1. Cu₂SiS₃ (Imm2, orthorhombic): DFT (r2SCAN) enthalpy of formation -0.54 eV atom⁻¹
2. CaNiOs₂O₈ (Cmmm, orthorhombic), 189Os Mössbauer spectroscopy: DFT (r2SCAN) Os isomer shift relative to a ¹⁸⁹Ir source -1.09 mm/s
3. NiSb₂(101)/CuInO₂(011̄2): r2SCAN+rVV10 shortest nearest-neighbour distance across the interface 2.88 Å, interface dipole barrier 0.18 eV
4. Sr9Cu2Zn4O14 (C2/m), interstitial H, in the growth that favours it most: r2SCAN with HSE06 band edges E_form (EF at midgap) 0.83 eV
5. Al₂SSe₂ (I4₁md, tetragonal), neutral aluminum vacancy, pure-element reservoirs, 30-atom supercell: DFT (r2SCAN) E_f 4.04 eV
6. Ca2MgAs2 (Cmc21): r2SCAN + SOC intrinsic S at 900 K -403 μV K⁻¹
7. K4SeS (R-3m): r2SCAN+rVV10 electron effective mass 0.36 mₑ
8. Fe₂Rh (P4/mmm, tetragonal): DFT (r2SCAN) average Bader volume of Fe 11.1 Å³, average Bader volume of Rh 16.4 Å³
9. RuFeIr₄ (Pmmm, orthorhombic): PBEsol+SOC net magnetization 0.32 μ_B/atom
10. Cd₆Sn₅As₁₂ (I4̄3m, cubic): r2SCAN+rVV10 volume per atom 30.9 Å³ per atom
11. GaAl₂P₃ (Cc, monoclinic), phosphorus antisite on the gallium site, at the defect's most favorable μ limit: r2SCAN with HSE06 band edges E_form (EF at midgap) 1.72 eV
12. Ta₂C (ditantalum carbide) (Pbcn, orthorhombic): DFT (r2SCAN) volume per atom 13.8 Å³ per atom; vs lab value: Ta2C (P-3m1): volume = 13.77 Å³/atom (293 K, diffraction)
13. MnTeO₂ (R3̄m, rhombohedral): r2SCAN+U real part of the dielectric function at 633 nm -9.8, absorptive part ε2 of the complex permittivity for 633 nm light 7.3
14. ZnTe (F-43m), Cr on Zn's site: r2SCAN+rVV10 with HSE06 band edges (remark: further charges may be stable) zero-phonon line (ZPL) for hole capture at q = -1 1.24 eV, relaxation energy E_rel (hole capture, initial charge -1) 0.12 eV, free-to-bound emission peak (radiative hole capture, initial q = -1) 1.13 eV, full width at half maximum of the emission band at 300 K for hole capture at charge -1 0.18 eV
15. TaSe2 (R-3m): r2SCAN+rVV10 ρλ along the worst axis 63.6 ×10⁻¹⁶ Ω m²
16. V3Zn6Al2Ga (C2/m), at 2 GPa: DFT (PBEsol) lowest zone-center optical phonon frequency (negative if imaginary) 123.9 cm-1
17. CaLaIr (I4mm, tetragonal): BLYP volume per atom 29.8 Å³ per atom
18. Cs2RbTlO3 (C2/m): r2SCAN+rVV10 shifted to the HSE06 gap static index of refraction (electronic only) 1.90, ε_inf 3.61, RI at 589 nm 1.98, zero-frequency electronic birefringence Δn(0) 0.105, Δn at 589 nm 0.139, Abbe number Vd 12
19. Lu₂O₃ (lutetium sesquioxide) (R3̄c, rhombohedral), (101̄1)-oriented surface, slab thickness = 9.2 Å: N12 (remark: doubtful: it includes the strain energy of another functional's geometry) specific surface energy 1.74 J/m²
20. Sn5Si2C (P3m1), at 4 GPa: DFT (PBEsol) lowest zone-center optical phonon frequency (negative if imaginary) 24.17 cm-1
21. Na₂PdSe₂ (Cmc2₁, orthorhombic): HSE06+D3 calculated minimum direct energy gap 2.21 eV, density ρ 4.96 g cm⁻³, decomposition energy (negative if stable) -43 meV per atom
22. Mg₃RhPd (Cmcm, orthorhombic): DFT (r2SCAN) color coordinate L* 81, a* value -1, b* value 7, chroma (C*ab) 7
23. Rb₂GaF₅ (P4/mmm, tetragonal): r2SCAN+SOC volume per atom 18.7 Å³ per atom
24. monolayer BiOBr on Al(100): r2SCAN+rVV10 with HSE06 band edges (remark: this method failed a lab check: a barrier's change between two contacts, against spectra) hole Schottky barrier 3.42 eV
25. Sr₂YFeO₆ (Fm3̄m, cubic): DFT (r2SCAN) net magnetization 0.30 μ_B/atom
26. NiPt₉In₂ (P4/mmm, tetragonal): DFT (r2SCAN) average Bader volume of Ni 9.9 Å³, average Bader volume of Pt 16.9 Å³, average Bader volume of In 12.7 Å³
27. NiAs-type SnCu: DFT (PBEsol) 300 K lattice-scattering resistivity in the basal plane 4.987 μΩ·cm, ρph(300 K) along c 6.691 μΩ·cm, λep 0.321, electron MFP at 300 K 17.12 nm
28. MgCuInSn (P3m1, trigonal): SOGGA (remark: doubtful) mean Fermi velocity ⟨vF⟩ 9.424 10⁵ m/s
29. MnP-type palladium monogermanide, under 5 GPa pressure: DFT (r2SCAN) first-shell Pd bond distance (max.) 2.943 Å, relative volume change -3.272 %
30. WPt₅ (P6̄2m, hexagonal), under 3 GPa pressure: DFT (r2SCAN) electronic density of states near the Fermi level (within about 0.2 eV) 1.023 states/eV per atom
31. CaMnF₆ (R3̄, rhombohedral), ε_biax = +0.5% in the (0001) plane: SevenNet-l3i5 (machine-learned potential) lowest zone-center optical phonon frequency (negative if imaginary) 43.24 cm-1
32. Sr₂CaAs₂ (Ibam, orthorhombic): r2SCAN+rVV10 modulus of rigidity (G) 20.2 GPa, elastic modulus 51.6 GPa, negative ratio of transverse to axial strain 0.28, density ρ 3.82 g cm⁻³, bulk modulus −V(∂P/∂V) 38.0 GPa, universal elastic anisotropy (AU) 0.16